HSE06 predicts that CaZnTaN₃ in Cc, No. 9 has a computed lowest direct bandgap of 4.07 eV.

r2SCAN+U+rVV10 gives RbLi₂MnCl₆ in P1, No. 1 a spontaneous magnetization of 0.20 T.

HSE06 predicts that In₂Ga₂AlP₅ in Imm2, No. 44 has a computed E_gap of 2.25 eV.

r²SCAN predicts that the (10-10) surface of LaGaTeO6 in P-31c (ending in Ga (out of GaTe) over half a plane of O, half a plane of O, Te (out of GaTe) and La2O4, from the bulk band edges) has a surface ionisation energy of 7.30 eV.

r²SCAN gives NbO(PO4) in Pna21 (remark: signs depend on the cell's orientation) an electro-optical coefficient r23 of 2.85 pm/V, an electro-optical coefficient r33 of -0.62 pm/V, an electro-optical coefficient r42 of 0.42 pm/V, an electro-optical coefficient r51 of 0.21 pm/V and an electro-optical coefficient r13 of 0.15 pm/V.

r²SCAN gives the 99Ru Mössbauer spectrum of Cr₄Ru in I4/m, No. 87 a Ru isomer shift δ (vs. Ru metal) of 0.02 mm/s, a signed quadrupole coupling constant (QCC) of Ru of 0.31 mm/s, a principal component of the electric field gradient at the ruthenium site of 4.04 ×10²¹ V/m² and a ruthenium electric field gradient (EFG) asymmetry parameter of 0.00.

r²SCAN gives Sc₂Rh₅In in Pbam, No. 55 a free-carrier plasma energy without interband screening of 3.10 eV, a smallest eigenvalue of the unscreened plasma frequency tensor of 2.89 eV, a lowest plasmon excitation energy of 10.57 eV, a fraction of incident sunlight absorbed by an opaque specimen of 40 %, a VLT (10 nm film) of 19 % and a spectral width of the hyperbolic regime of 0.00 eV.

GFN1-xTB (tight binding) predicts that β-gallium oxide in C2/m, No. 12 (+3% biaxial strain in the (010) plane) has a cell volume per atom of 11.7 A^3/atom. As measured, unstrained Ga2O3 (C2/m) has a volume of 10.44 Å³/atom (273 K, diffraction).

HSE06 predicts that Lu2NiO4 in Fmmm has an E_form of -2.75 eV per atom.

r²SCAN gives Li3B5O8(OH)2 in P41212 an electron effective mass in the ab plane of 0.64 m0 and an electron effective mass along [001] of 0.70 m0.

HSE06 predicts that the LaNi₂SnP (100) surface in P4/nmm, No. 129 (8.5 Å film) has an average DOS within approximately ±0.2 eV of the Fermi level of 0.512 states/eV per atom.

r2SCAN with spin–orbit coupling gives p-type conduction in Sr(OH)Cl·4H₂O in P1̄, No. 2 (remark: The holes are so heavy that they may hop rather than move in bands, which the calculation assumes) a (PF/τ)_max (300 K) of 5.9 ×10¹⁰ W/(m K² s), a (PF/τ)_max (600 K) of 6.7 ×10¹⁰ W/(m K² s) and a (PF/τ)_max (900 K) of 7.1 ×10¹⁰ W/(m K² s).

r²SCAN predicts that Ni12GaAs3 in P4/mmm has an optical dielectric constant (real part, 633 nm) of -16 and an imaginary part of the dielectric function at 633 nm of 26.

r²SCAN gives NbFeCoAl in F4̄3m, No. 216 an E_form of -0.33 eV per atom.

r2SCAN+rVV10 gives ScBr3 in R-3 a principal component of the electric field gradient at the scandium site of -0.064 ×10²¹ V/m², a scandium electric field gradient (EFG) asymmetry parameter of 0.00, an absolute value of eQV_zz/h at the scandium nucleus of 0.342 MHz, a highest pure quadrupole resonance frequency of scandium of 0.073 MHz, a principal component of the electric field gradient at the bromine site of -12.7 ×10²¹ V/m² and a bromine electric field gradient (EFG) asymmetry parameter of 0.19.

r2SCAN+rVV10 gives KNaBeBr₄ in P2₁/m, No. 11 a ΔE_hull of 3 meV/atom, a cohesion energy of 3.29 eV per atom and a crystal density of 3.34 g/cc.

r²SCAN predicts that Cs₅CuO₂Te in P4/mmm, No. 123 has a computed min. direct gap of 0.941 eV.

r2SCAN+rVV10 predicts that La6SbS5 in C2/m has an interband ε_2 at 3 eV of 3.9 and an interband ε_2 at 5 eV of 4.9.

r2SCAN+rVV10 gives ordered Rb₀.₅Li₀.₅Cl in Cmcm, No. 63 a ΔE_hull of 0.0 meV/atom, a cohesion energy of 3.48 eV per atom and a crystal density of 2.60 g/cc.

r2SCAN+rVV10 gives platinum ditelluride in R3̄m, No. 166 a Bader volume averaged over Pt sites of 20.5 Å3 and a Bader volume averaged over Te sites of 30.4 Å3.

r²SCAN gives Dy2Te4SO14 in P-1 (remark: 4f levels left out) a ΔE_hull of 0.0 meV/atom, a crystal density of 5.99 g/cc and a formation enthalpy with spin-orbit coupling of -1.919 eV per atom.

r2SCAN+rVV10 with HSE06 band edges gives F-43m CuI(110) on P2/c ScTaO4(110) a valence band offset of the film with respect to the substrate of 3.11 eV and a conduction band offset of the film with respect to the substrate of -0.128 eV.

r2SCAN+rVV10 and r2SCAN gives CuGaTeSe in I2₁2₁2₁, No. 24 a peak electromechanical coupling k² of the shear thickness mode of 0.1 %, a highest e_31,f under substrate clamping of 0.08 C m⁻² and an energy-harvesting figure of merit FOM_max of 0.1 GPa.

r2SCAN shifted to the HSE06 gap gives PbCdF₆ in P3̄1c, No. 163 a refractive index n (λ → ∞) of 1.58, a high-frequency dielectric constant of 2.49, a refractive index at 589 nm of 1.60, a static electronic birefringence of 0.017, a refractive-index anisotropy at 589 nm of 0.018 and an Abbe number (ν_d) of 35.